Ga₃Cu₂La [P6/mmm] ((101̄0) plane strained biaxially by +1.6%, remaining dimensions unchanged) was studied in AM05, where its DOS near EF (about ±0.2 eV) equals 0.299 states/eV per atom, its energy difference ΔE with respect to the unstrained lattice equals 6.271 meV atom⁻¹ and its mean in-plane normal stress in the tension-positive convention equals 3.571 GPa.

Zr2BiSb [R3m] (-0.75% uniaxial strain along [0001]) was studied in AM05, where its DOS near EF (about ±0.2 eV) equals 0.313 states/eV per atom and its average Fermi velocity equals 2.944 10⁵ m/s.

Within vdW-DF-C09, W2Co3Al [P4/mmm] is found to have a DOS near EF (about ±0.2 eV) of 0.497 states/eV per atom.

A (110)-oriented slab of NiRh₅ (~8 Å thick ({100} of the parent cubic lattice)) was studied in hybrid DFT (HSE06), where its DOS near EF (about ±0.2 eV) equals 1.499 states/eV per atom.

Within hybrid DFT (HSE06), W₃Ti [Immm] is found to have a DOS near EF (about ±0.2 eV) of 0.616 states/eV per atom and an average Fermi velocity of 4.856 10⁵ m/s.

ZrHf₂Se₄Te₂ [Cm] (external pressure of 8 GPa) was studied in rev-vdW-DF2, where its DOS near EF (about ±0.2 eV) equals 0.263 states/eV per atom.

Mo₃V [P4/mmm] was studied in DFT (PBEsol), where its DOS near EF (about ±0.2 eV) equals 0.491 states/eV per atom, its average Fermi velocity equals 6.877 10⁵ m/s, its Hill shear modulus equals 113.9 GPa, its Hill Young's modulus EH equals 298.5 GPa, its stiffness matrix element C11 equals 405.9 GPa and its stiffness matrix element C12 equals 223.0 GPa.

Within r2SCAN-L, Sn₂YMg [P4/mmm] is found to have a DOS near EF (about ±0.2 eV) of 0.464 states/eV per atom and an average Fermi velocity of 6.989 10⁵ m/s.

Within DFT (LDA), Ag₈Pd [I4/mmm] is found to have a DOS near EF (about ±0.2 eV) of 0.255 states/eV per atom.

GeSi₅C₂ [Pmm2] was studied in SCAN+rVV10, where its DOS near EF (about ±0.2 eV) equals 0.051 states/eV per atom.

Within DFT (LDA), Ag₅Sr [F4̄3m] (external pressure of 0.5 GPa) (remark: doubtful) is found to have a DOS near EF (about ±0.2 eV) of 0.501 states/eV per atom.

Within DFT (PBEsol), the Al₂Pd₈Hf(001) surface [Immm] (6.1 Å thick film) is found to have a DOS near EF (about ±0.2 eV) of 0.429 states/eV per atom.

Zr2RuCo3 [R-3m] was studied in HISS (remark: doubtful: the cells may be in different spin or electronic states, so their differences needn't come from the stated change), where its DOS near EF (about ±0.2 eV) equals 0.592 states/eV per atom.

CdPt₄Ba [F4̄3m] was studied in AM05, where its DOS near EF (about ±0.2 eV) equals 0.743 states/eV per atom.

Within DFT (r2SCAN), AgNiTi₂ [P4/mmm] (with the lattice vectors of Sc₂NiAg) is found to have a DOS near EF (about ±0.2 eV) of 0.981 states/eV per atom, an average Fermi velocity of 2.574 10⁵ m/s, a near-EF spin polarization of 6.62 %, a maximum local spin moment of 0.919 μB, an intraband plasma frequency ωp (isotropic average) of 3.824 eV and a ħω_p,ab of 3.608 eV.

Within DFT (PBEsol), CoNi2Cu2 [P-3m1] is found to have a DOS near EF (about ±0.2 eV) of 0.960 states/eV per atom, a near-EF spin polarization of -63.19 % and a maximum local spin moment of 1.680 μB.

In the lab, Mn2CaP2 (P-3m1) shows an ordered moment of 4.2 μB (for Mn, give or take 0.5, at a low temperature, by neutron diffraction, on a single crystal). Mn₂CaP₂ [I4/mmm] (under biaxial strain of +0.5% in the (001) plane) was studied in DFT (r2SCAN), where its DOS near EF (about ±0.2 eV) equals 0.541 states/eV per atom, its near-EF spin polarization equals -45.63 % and its maximum local spin moment equals 1.496 μB.

NiPtIrSi₃ [R3m] was studied in optB88-vdW, where its DOS near EF (about ±0.2 eV) equals 0.482 states/eV per atom.

Pt₃Ru₂ [R3̄m] ((0001) plane strained biaxially by +2.4%, remaining dimensions unchanged) was studied in hybrid DFT (HSE06), where its DOS near EF (about ±0.2 eV) equals 0.867 states/eV per atom, its energy difference ΔE with respect to the unstrained lattice equals 35.93 meV atom⁻¹ and its mean in-plane normal stress in the tension-positive convention equals 15.55 GPa.

Within r2SCAN-L, Ag₅Ba [F4̄3m] is found to have a DOS near EF (about ±0.2 eV) of 0.673 states/eV per atom.

In the lab, unstrained FeB (Pnma) shows an ordered moment of 1.1 μB (for Fe, 4 K, magnetisation). iron monoboride [Cmcm] (under biaxial strain of -1.2% in the (001) plane) was studied in DFT (PBEsol), where its DOS near EF (about ±0.2 eV) equals 0.811 states/eV per atom, its average Fermi velocity equals 2.344 10⁵ m/s, its near-EF spin polarization equals -61.87 %, its maximum local spin moment equals 1.098 μB, its energy difference ΔE with respect to the unstrained lattice equals 2.379 meV atom⁻¹ and its mean in-plane normal stress in the tension-positive convention equals -3.774 GPa.

Within HSE12s, SnRe₃Ge₂ [P6/mmm] (remark: doubtful) is found to have a DOS near EF (about ±0.2 eV) of 0.638 states/eV per atom.

Within hybrid DFT (HSE06), Ca2PdRh [Fm-3m] is found to have a DOS near EF (about ±0.2 eV) of 0.280 states/eV per atom, a Hill shear modulus of 23.40 GPa, a Hill Young's modulus EH of 62.68 GPa, a stiffness matrix element C11 of 85.51 GPa, a stiffness matrix element C12 of 54.86 GPa and a stiffness matrix element C44 of 31.08 GPa.

ZnRu₅Hf₄ [P4/mmm] (external pressure of 15 GPa) was studied in TASK, where its DOS near EF (about ±0.2 eV) equals 0.274 states/eV per atom.